BeCu (CsCl type, Pm-3m, Z = 1, 298 K) by measurement -> conventional cell volume 19.68 Å³, or 9.84 Å³ per atom
Ta2MnZn2O8 (C2/c, Z = 4, diffraction) by measurement -> conventional cell volume 597.1 Å³, or 11.48 Å³ per atom
C10H4Cl2CuN4S4 (P-1, Z = 1, 298 K, diffraction) by measurement -> conventional cell volume 343.5 Å³, or 13.74 Å³ per atom
NaLi3SiO4 (I41/a, Z = 16, 293 K, diffraction) by measurement -> conventional cell volume 1469 Å³, or 10.20 Å³ per atom
KCrO2 (R-3m, hexagonal axes, 12 atoms per cell) by measurement -> conventional cell volume 143.4 Å³, or 11.95 Å³ per atom
ZrC (NaCl type, Fm-3m, Z = 4, 296 K) by measurement -> conventional cell volume 102.7 Å³, or 12.84 Å³ per atom
Sr2Nb5O9 (P4/mmm, Z = 1, 293 K, diffraction) by measurement -> conventional cell volume 206.5 Å³, or 12.91 Å³ per atom
Ba3PbO (Pm-3m, Z = 1, single crystal, 295 K, single-crystal X-ray diffraction) by measurement -> conventional cell volume 165.4 Å³, or 33.08 Å³ per atom
Sm3SnN (Pm-3m, Z = 1, X-ray powder diffraction) by measurement -> conventional cell volume 116.5 Å³, or 23.29 Å³ per atom
Cr2As (C38, P4/nmm, Z = 2) by measurement -> conventional cell volume 83.12 Å³, or 13.85 Å³ per atom
Bi2O2Se (tetragonal layered, I4/mmm, Z = 2) by measurement -> conventional cell volume 183.1 Å³, or 18.31 Å³ per atom
YbNi4In (MgCu4Sn type, F-43m, Z = 4) by measurement -> conventional cell volume 339.3 Å³, or 14.14 Å³ per atom
Li3GaP2 (Cmce, 48 atoms per cell, diffraction) by measurement -> conventional cell volume 793.3 Å³, or 16.53 Å³ per atom
RhSb3 (skutterudite, Im-3, Z = 8) by measurement -> conventional cell volume 785.2 Å³, or 24.54 Å³ per atom
BaAl2Si2O8 (P-3, 13 atoms per cell, X-ray diffraction) by measurement -> conventional cell volume 187.1 Å³, or 14.40 Å³ per atom
NaIn (NaTl type, Fd-3m, Z = 8) by measurement -> conventional cell volume 390.6 Å³, or 24.41 Å³ per atom
ZrPd3 (P63/mmc, 16 atoms per cell) by measurement -> conventional cell volume 251.9 Å³, or 15.74 Å³ per atom
C4H12N2Cl (P21/c, 76 atoms per cell, 100 K, diffraction) by measurement -> conventional cell volume 681.6 Å³, or 8.97 Å³ per atom
BaO (rock salt, Fm-3m, 8 atoms per cell) by measurement -> conventional cell volume 169.1 Å³, or 21.14 Å³ per atom
PtAl (FeSi type, P213, 8 atoms per cell) by measurement -> conventional cell volume 115.2 Å³, or 14.40 Å³ per atom
KAgF4 (I4/mcm, 24 atoms per cell, diffraction) by measurement -> conventional cell volume 388.1 Å³, or 16.17 Å³ per atom
KH (B1, Fm-3m, 8 atoms per cell) by measurement -> conventional cell volume 185.2 Å³, or 23.15 Å³ per atom
Cs2PtBr6 (K2PtCl6 type, Fm-3m, Z = 4) by measurement -> conventional cell volume 1208 Å³, or 33.55 Å³ per atom
Fe3Ga (Fm-3m, 16 atoms per cell) by measurement -> conventional cell volume 196.3 Å³, or 12.27 Å³ per atom